Computed values

Within MACE-MPA-0 (machine-learned potential), tetragonal ordered Mg0.5Zn0.5La (#123) is found to have a volume of 28.8 Å³ per atom.

Within r2SCAN+rVV10, tetragonal La5AsSe4 (#139) is found to have a volume of 28.4 Å³ per atom.

tetragonal In2B3N5 (#119) (P = 8 GPa) was studied in TASK, where its mean electron mass equals 0.26 electron masses.

Within HSE06 hybrid DFT, rhombohedral CeZr2N4 (#166) is found to have a calculated least direct gap of 2.25 eV and a calculated band gap with spin-orbit coupling of 2.15 eV.

rhombohedral LuH2Br (#166) was studied in r2SCAN + SOC, where its valence spin splitting equals 0.00 meV, its valence spin splitting coefficient α equals 0.00 eV Å, its conduction spin splitting equals 0.00 meV and its conduction spin splitting coefficient α equals 0.00 eV Å.

orthorhombic K2HBO2 (#36) was studied in r2SCAN meta-GGA, where its volume equals 15.2 Å³ per atom.

Within r2SCAN meta-GGA, monoclinic Ta2V4Au3C3 (#15) is found to have a field gradient Vzz (Ta) of 8.84 ×10²¹ V/m², a field gradient's asymmetry (Ta) of 0.05, a quadrupole coupling size (Ta) of 677 MHz and a highest NQR line (Ta) of 145 MHz.

Within r2SCAN+rVV10, cubic Fe (110) on top of tetragonal Ca2ZnN2 (001) (remark: this method failed a lab check: work of separation) is found to have a work of separation of 1.06 J/m².

Within r2SCAN meta-GGA, orthorhombic Sr2In3Sn3 (#47) is found to have a permittivity at 633 nm (ε1) of -21 and a permittivity at 633 nm (ε2) of 17.

tetragonal Cs2GeF2Cl4 (#139) was studied in HSE06 hybrid DFT, where its calculated widest gap near the Fermi level equals 4.564 eV and its calculated gap between filled and empty levels equals 4.564 eV.

The point defect C_P in triclinic K3AlP2 (#2) (2i Wyckoff site with reduced coordinates (0.28, 0.78, 0.86)) was studied in r2SCAN+rVV10 with HSE06 band edges, where its transition level above valence band (0/-1) equals 1.38 eV and its transition level below conduction band (0/-1) equals 0.03 eV.

monoclinic FeNi8B2 (#12) was studied in r2SCAN meta-GGA, where its net moment equals 0.00 μB per atom.

tetragonal Mo2RhCo (#123) was studied in SevenNet-l3i5 (machine-learned potential), where its bulk modulus equals 255 GPa.

La4AuGaO (Cmcm) was studied in r2SCAN meta-GGA, where its electrons per atom (filled shells, Ga 4s) equals 1.2, its band centre from the Fermi level (filled shells, Ga 4s) equals -5.76 eV, its electrons per atom (filled shells, Ga 4p) equals 2.3, its band centre from the Fermi level (filled shells, Ga 4p) equals -1.15 eV, its electrons per atom (filled shells, O 2p) equals 4.7 and its band centre from the Fermi level (filled shells, O 2p) equals -5.20 eV.

monoclinic Mn19Ge12 (#5) was studied in r2SCAN meta-GGA, where its calculated band gap equals 0.00 eV.

monoclinic Rb2PbUS4 (#10) was studied in r2SCAN+rVV10, where its sizes of spin moments (with spin-orbit coupling, U) equals 1.81 μB.

The point defect Dy_Y in orthorhombic BaYAgTe3 (#63) (defect formation energy minimized over growth conditions) was studied in r2SCAN+rVV10 with HSE06 band edges, where its formation energy with Fermi level in mid gap equals 0.05 eV.

Measurements on AuIn2 (Fm-3m) find a resistivity of 8 μΩ cm (295 K, quoted from Jan et al.). Within GGA-PBEsol, AuIn2 (I4/mcm) is found to have a resistivity at 300 K of 14.1 μΩ cm.

Within Meep, on r2SCAN, monoclinic Y4Pd2InGe4 (#12) is found to have a wire-grid extinction ratio at 365 nm of 30.6 dB and a wire-grid transmittance at 365 nm of 65 %.

monoclinic CsTlMnCl4 (#11) was studied in r2SCAN+U+rVV10, where its mean Bader charge (Cs) equals 0.88 e, its mean Bader charge (Tl) equals 0.75 e, its mean Bader charge (Mn) equals 1.37 e and its mean Bader charge (Cl) equals -0.75 e.

Within PET-MAD-S 1.6 (machine-learned potential), tetragonal Sr2YLaIr (#123) is found to have a lowest optical phonon at the zone centre (negative if imaginary) of 27.53 cm⁻¹.

rhombohedral Mg4Au3 (#166) was studied in r2SCAN meta-GGA, where its mean Bader charge (Mg) equals 1.58 e and its mean Bader charge (Au) equals -2.10 e.

Mg2Zn3S5 (I-4m2) was studied in GGA-PBEsol (remark: without LO-TO splitting), where its top optical phonon equals 420 cm⁻¹.

Within r2SCAN+rVV10, glassy (In2O3)0.349(Ga2O3)0.238(ZrO2)0.413 (remark: a learned potential made the glass) is found to have a Cahill-Pohl minimum thermal conductivity at 300 K of 0.97 W/(m K), a Cahill-Pohl minimum thermal conductivity at high temperature of 1.1 W/(m K), a longitudinal speed of sound of 5.39 km/s and a transverse speed of sound of 2.72 km/s.